First-principles data

Experimentally, NiWO4 (P2/c) has an ordered moment of 2.25 μB (single crystal, for Ni, single-crystal neutron diffraction).
Q: What does r2SCAN+rVV10 give for NiWO4 (space group P2/c)?
A: The largest local moment is 1.63 μB.

Task: estimate the r2SCAN result for WPo3O9 (space group R-3).
Answer: calculated band gap 3.31 eV